We ran r²SCAN on AcGa3(BO3)4 in R32 and found that its volume is 10 Å³ per atom.
We ran r2SCAN+rVV10 on Cs3ScAs2 in Ibam and found that its volume is 40 Å³ per atom.
When Tl2SbSe3 in C2/m is calculated with r2SCAN+rVV10, the volume is 28 Å³ per atom.
When C5H5N3O in P21/c is calculated with r2SCAN+rVV10, the volume is 9 Å³ per atom. Experimentally, it has a volume of 9.65 Å³/atom (100 K, diffraction).